First-principles data

According to BLYP+D3, GaAl2Sb2As (I-4m2) has a bulk modulus of 53 GPa.
At the DFT-r2SCAN level, SrZn₂F₂ (P3̄m1) shows a net magnetic moment μ of 0.00 μB/atom.
At the scattering in proportion to the density of states in r2SCAN with spin-orbit coupling level, marcasite-type FeP2 (Pnnm) (temperature: 600, doping: 21) shows a thermoelectric power for 10²¹ electrons/cm³ at 600 K assuming a relaxation time inversely proportional to the density of states of -70 μV K⁻¹ and a thermoelectric power for 10²¹ holes/cm³ at 600 K assuming a relaxation time inversely proportional to the density of states of 168 μV K⁻¹.
Measurements on BN (hexagonal (layered), P63/mmc) find a smallest direct gap of 6.42 eV (film, 300 K, photocurrent excitation spectroscopy). At the PBE0@PBE level, BN (F-43m) shows a calculated Eg (direct) of 11.30 eV.
According to r2SCAN+U, CoFe3Sc2O8 (Imm2) has a largest site-resolved magnetic moment of 3.98 Bohr magnetons, a μ0M of 0.22 T and an energy by which FM order is favored over the best competing order of -75 meV per magnetic atom.
At the PET-OMat-S (machine-learned potential) level, vacancy-ordered double perovskite cesium hexabromostannate(IV) shows a V/N of 39.8 A^3/atom.
According to optB86b-vdW, TlBiS2 (R-3m) has a crystal density of 7.36 g/cm^3 and a formation energy with respect to competing phases of -33 meV atom⁻¹.
In experiments on ThOF2 (phase not stated), the formation enthalpy is -1669 kJ/mol, or -4.325 eV/atom (298 K). According to DFT-r2SCAN, ThOF2 (P21/m) has a formation enthalpy of -4.29 eV/atom.
According to DFT-PBEsol, TiAg₃ (P4/mmm) has a V/N of 16.5 A^3/atom.
At the DFT-r2SCAN level, ZrBeP (P6₃/mmc) shows a formation enthalpy of -0.89 eV/atom.
At the DFT-r2SCAN level, RbCdICl₂ (P4/mbm) shows a V/N of 31.7 A^3/atom.
At the r2SCAN+U level, dirubidium manganese tetrachloride (I4/mmm) shows a net magnetic moment μ of 0.00 μB/atom.
Experiment gives PtS (P42/mmc) a formation enthalpy of -20.18 kcal/mol (298 K). At the DFT-PBEsol level, tetragonal platinous sulfide shows a formation enthalpy of -0.46 eV/atom.
At the PET-OMAD-S (machine-learned potential) level, Na8SO3 (Pm-3m) shows a V/N of 16.3 A^3/atom.
According to DFT-HSE06, NaCuS (Cmme) has a calculated direct gap Eg^dir of 2.64 eV, a crystal density of 3.46 g/cm^3 and a formation energy with respect to competing phases of 81 meV atom⁻¹.
According to DFT-r2SCAN, MgAl₂P₂ (R3̄m) has a crystal density of 2.38 g/cm^3, a formation energy with respect to competing phases of 112 meV atom⁻¹ and a cohesive energy of the solid of 3.69 eV/atom.
Measurements on CsYZnSe3 (Cmcm) find a volume of 29.82 Å³/atom (153 K, diffraction). At the DFT-HSE06 level, CsYZnSe₃ (Cmcm) shows a V/N of 30.8 A^3/atom.
At the DFT-HSE06 level, PbCdI₄ (P2/m) shows a calculated electronic band gap of 2.85 eV.
Experimentally, PbHfO3 (perovskite, Pbam) has a band gap of 3.4 eV (optical measurement). According to DFT-HSE06, lead hafnium oxide (R3m) has a calculated electronic band gap of 4.13 eV.
According to DFT-PBEsol, T2-MgAl₂C₂ has a modulus of rigidity (Hill average) of 94.88 GPa, a Young's modulus E in the Hill approximation of 231.7 GPa, an elastic stiffness c11 of 337.9 GPa, an elastic stiffness c12 of 90.11 GPa and an elastic stiffness c13 of 48.44 GPa.
In the lab, unstrained AlP (zincblende, F-43m) shows a static permittivity of 9.8. At the DFT-PBEsol level, B3 aluminum monophosphide (-4.5% uniaxial strain along [110]) shows a low-frequency dielectric constant of 10.4.
At the HSE03 level, the Bi_Sn defect (site 2 of 2) in Sn₃GeO₈ (Immm) (1 in 6) shows a calculated largest energy gap near the Fermi level of 0.622 eV and a calculated energy separation between the highest filled and lowest empty states of 0.000 eV.
At the linear response in PBEsol level, ZrRhGe (P6̄2m) shows a λ of 0.80.
According to PBE+D3(BJ), Ga₈Te₂Se₃S₃ (P3m1) has a hole effective mass (harmonic mean over directions) of 0.259 m_e.
According to r2SCAN+rVV10, KCaNi₄As₄ (P4/mmm) has a crystal density of 5.69 g/cm^3, a formation energy with respect to competing phases of 19 meV atom⁻¹, a cohesive energy of the solid of 4.07 eV/atom and a density of states at the Fermi energy of 0.58 per eV per atom.
At the GFN1-xTB (tight binding) level, InGaN2 (R3m) shows a V/N of 14.9 A^3/atom.
At the DFT-PBEsol level, diindium trioxide (P3̄m1) (remark: doubtful) shows a hole effective mass (harmonic mean over directions) of 1.354 m_e.
At the PET-MAD-S 1.6 (machine-learned potential) level, PbFCl (P6₃/mmc) (-1% uniaxial strain along [0001]) shows a strain energy of 0.233 meV atom⁻¹ and a stress along the uniaxial loading direction (positive for tension) of -0.355 GPa.
According to r2SCAN with the coupling to phonons, MoH (P63/mmc) has a r2SCAN Sommerfeld coefficient of 2.80 mJ/(mol K²).
Experiment gives TlS (I4/mcm) a band gap of 0.96 eV (single crystal, thermal gap from intrinsic conductivity normal to the cleavage plane). At the DFT-HSE06 level, tetragonal thallium monosulfide (I4/mcm) shows a calculated electronic band gap of 1.29 eV.
According to r2SCAN+rVV10, Ca(OH)₂·H₂O (Cm) has a formation enthalpy of -1.66 eV/atom.
According to DFT-r2SCAN, EuHg (Pm3̄m) has a crystal density of 10.19 g/cm^3, a formation energy with respect to competing phases of -117 meV atom⁻¹, a cohesive energy of the solid of 1.95 eV/atom and a density of states at the Fermi energy of 0.69 per eV per atom.